DFT results

ordered ZnS0.5Te0.5 in P-4m2, no. 115 | GGA-PBEsol | elastic constant C33: 84.27 GPa | elastic constant C44: 36.09 GPa | Poisson's ratio (Hill average): 0.306 | longitudinal speed of sound in a polycrystal: 4.383 km/s | transverse speed of sound in a polycrystal: 2.316 km/s | elastic Debye temperature: 269.8 K
MgIBr in R3m | r²SCAN | electronic permittivity, as AMSET was given it: 3.6 | holes' deformation potential: 2.5 eV | share of polar phonons in the pure crystal's scattering of holes at 300 K: 92 %
La4CH2Br2 in R-3m, no. 166 | r2SCAN, from the Fermi surface | mean plasma frequency: 2.68 eV
hcp Y in P63/mmc, no. 194 | MEAM (force field) | volume: 33 Å³ per atom [observed: volume = 33.01 Å³/atom (diffraction)]